{"formula": "monoclinic CuTeSe4", "sg": "P2/c, monoclinic", "xc": "r2SCAN+rVV10", "ω_p [eV]": 1.86, "Fermi velocity v_F (rms) [×10⁵ m/s]": 2.68, "ρ_0 × λ [×10⁻¹⁶ Ω m²]": 41.7, "minimum plasma energy ħω_p [eV]": 1.65, "largest principal plasma frequency [eV]": 2.20, "ρ × λ (best axis) [×10⁻¹⁶ Ω m²]": 30.8}
{"formula": "orthorhombic InGaS3", "sg": "Cmc21, orthorhombic", "case": "S vacancy (V_{S}), site 4a at 0 0.06 0.71", "xc": "r2SCAN+rVV10 with HSE06 band edges", "remark": "further charges may be stable", "number of singly occupied orbitals in the +2 charge state": 0.00, "number of singly occupied orbitals in the 0 charge state": 0.00, "number of singly occupied orbitals in the -1 charge state": 1, "number of singly occupied orbitals in the -2 charge state": 0.00}
{"formula": "carlfriesite (CaTe3O8)", "xc": "r2SCAN+rVV10", "density [g/cc]": 5.80, "ΔE vs. competing phases [meV per atom]": -38, "atomization energy per atom [eV/atom]": 4.31, "lab value": "density 5.699 g/cm³ (carlfriesite, calculated from cell, X-ray)"}
{"formula": "Bi2Te1.867Se1.133", "sg": "R-3m, rhombohedral", "case": "statistically disordered mixed crystal", "xc": "HSE06 hybrid DFT", "calculated band gap bowing parameter [eV]": 0.36}
{"formula": "monoclinic NpPd2Sb", "sg": "P21/c, monoclinic", "xc": "r2SCAN+rVV10", "E_form [eV/atom]": -0.73}
{"formula": "orthorhombic La4Y2Sn3N2", "sg": "Imm2, orthorhombic", "xc": "HSE06 hybrid DFT", "calculated E_gap [eV]": 0.00}
{"formula": "CaRuPd2Ga4", "sg": "R-3m", "xc": "r2SCAN meta-GGA", "CIE L*": 78, "colour parameter a*": -3, "CIE 1976 b* coordinate": 11, "CIE 1976 a,b chroma": 11}
{"formula": "Rb2K2Zn2SnSi", "sg": "Amm2", "xc": "MACE-MPA-0 (machine-learned potential)", "arithmetic mean of the Voigt and Reuss shear moduli [GPa]": 3.90, "Young's modulus (Voigt–Reuss–Hill average) [GPa]": 10.64, "Poisson's ratio ν_H in the Hill approximation": 0.365, "longitudinal acoustic velocity (polycrystalline average) [km s⁻¹]": 2.424, "transverse sound velocity v_t of the polycrystalline aggregate [km s⁻¹]": 1.118, "Θ_D (elastic) [K]": 114.6}
{"formula": "AgCuScF6", "sg": "C2/c", "xc": "r2SCAN meta-GGA", "electron effective mass along b [m0]": 41}
{"formula": "sinoite (disilicon dinitride oxide)", "case": "N vacancy complexed with a Si vacancy (V_{N}–V_{Si})", "xc": "PBE0", "remark": "v_N–v_Si(-2) can rearrange into a lower defect; v_N–v_Si can rearrange into a lower defect; v_N(0) can rearrange into a lower defect; v_N can rearrange into a lower defect; the host may rearrange around v_Si(-2); v_Si can rearrange into a lower defect", "association energy (energy cost of separating the pair) for (V_{N}-V_{Si})^2- formed from V_{N}^0 + V_{Si}^2- [eV]": 5.04}
{"formula": "monoclinic LaBi3Mn4O12", "sg": "Pm, monoclinic", "xc": "r2SCAN meta-GGA", "spontaneous magnetization [T]": 0.78, "Fermi-level spin polarization [%]": 100}
{"formula": "wurtzite indium phosphide", "xc": "r2SCAN meta-GGA", "maximum directional lattice thermal conductivity at 300 K from the Boltzmann transport equation with r2SCAN [W m-1 K-1]": 63.66}
{"formula": "rhombohedral NiCrF6", "sg": "R-3, rhombohedral", "xc": "r2SCAN+U shifted to the HSE06 gap", "n(0)": 1.73, "high-frequency dielectric constant": 3.00, "refractive index at a wavelength of 589 nm": 1.82, "birefringence in the long-wavelength limit": 0.012, "birefringence Δn at 589 nm": 0.013, "photon energy at which the direct absorption coefficient reaches 1 μm⁻¹ [eV]": 2.62}
{"formula": "monoclinic ordered In0.5Ga0.5AlO3(001) surface", "sg": "C2/c, monoclinic", "case": "10.4 Å film", "xc": "WC", "remark": "doubtful: it includes the strain energy of another functional's geometry", "surface energy σ [J m⁻²]": 1.25}
{"formula": "La2CoB10", "sg": "Pbam", "xc": "r2SCAN meta-GGA", "Co quadrupolar coupling constant C_Q (absolute value) [MHz]": 62.0, "highest zero-field quadrupole resonance frequency of the Co nuclei [MHz]": 13.2}
{"formula": "orthorhombic Lu2Cu2O5", "sg": "Pna21, orthorhombic", "xc": "r2SCAN meta-GGA", "V/N [Å3/atom]": 12.5, "lab value": "volume 12.50 Å³/atom (diffraction)"}
{"formula": "trigonal ordered Zr0.25Ti0.75As", "sg": "P3m1, trigonal", "xc": "r2SCAN meta-GGA", "shear modulus G [GPa]": 77, "Young's modulus (Y) [GPa]": 191}
{"formula": "KYGeS4", "sg": "P21", "case": "electrons", "xc": "r2SCAN + spin-orbit coupling", "maximum PF/τ at 300 K [×10¹⁰ W/(m K² s)]": 12, "maximum PF/τ at 600 K [×10¹⁰ W/(m K² s)]": 19, "maximum PF/τ at 900 K [×10¹⁰ W/(m K² s)]": 23}
{"formula": "monoclinic Hf5B2", "sg": "C2/m, monoclinic", "case": "compare: mixture", "xc": "BEEF-vdW against the same mixture relaxed again", "ΔE vs. competing-phase mixture (BEEF-vdW) [meV per atom]": 20}
{"formula": "rhombohedral AlCr2VO6", "sg": "R3, rhombohedral", "xc": "r2SCAN+U", "electron occupation of the 3p subshell per aluminum atom": 0.6, "mean energy of the filled aluminum 3p states measured from the valence band edge [eV]": -5.71, "electron occupation of the 3d subshell per chromium atom": 4.1, "mean energy of the filled chromium 3d states measured from the valence band edge [eV]": -2.96, "electron occupation of the 3d subshell per vanadium atom": 3.1, "mean energy of the filled vanadium 3d states measured from the valence band edge [eV]": -2.30}
{"formula": "trigonal ordered Mg0.5Cd1.5Sb4SiBr8", "sg": "P3m1, trigonal", "xc": "r2SCAN meta-GGA", "high-frequency dielectric constant ε_∞ (r2SCAN)": 5.40}
{"formula": "TiAl(101)/OsB2(110) (ruthenium diboride structure)", "xc": "r2SCAN+rVV10", "remark": "this method failed its lab check", "work of separation [J m⁻²]": 4.18, "interfacial work of adhesion (bounded above by 2γ of the metal) [J m⁻²]": 4.09, "contact angle [degrees]": 0}
{"formula": "BaAg2SiSe4", "sg": "I222", "case": "electrons", "xc": "HSE06 + spin-orbit coupling", "maximum PF/τ at 300 K [×10¹⁰ W/(m K² s)]": 2.9, "maximum PF/τ at 600 K [×10¹⁰ W/(m K² s)]": 10, "maximum PF/τ at 900 K [×10¹⁰ W/(m K² s)]": 20}
{"formula": "UMn2Sn2", "sg": "I4/mmm", "xc": "MS0", "remark": "not the ground state", "spin polarization near the Fermi level [%]": 1.41, "max. atomic spin moment m_s [μ_B]": 3.423}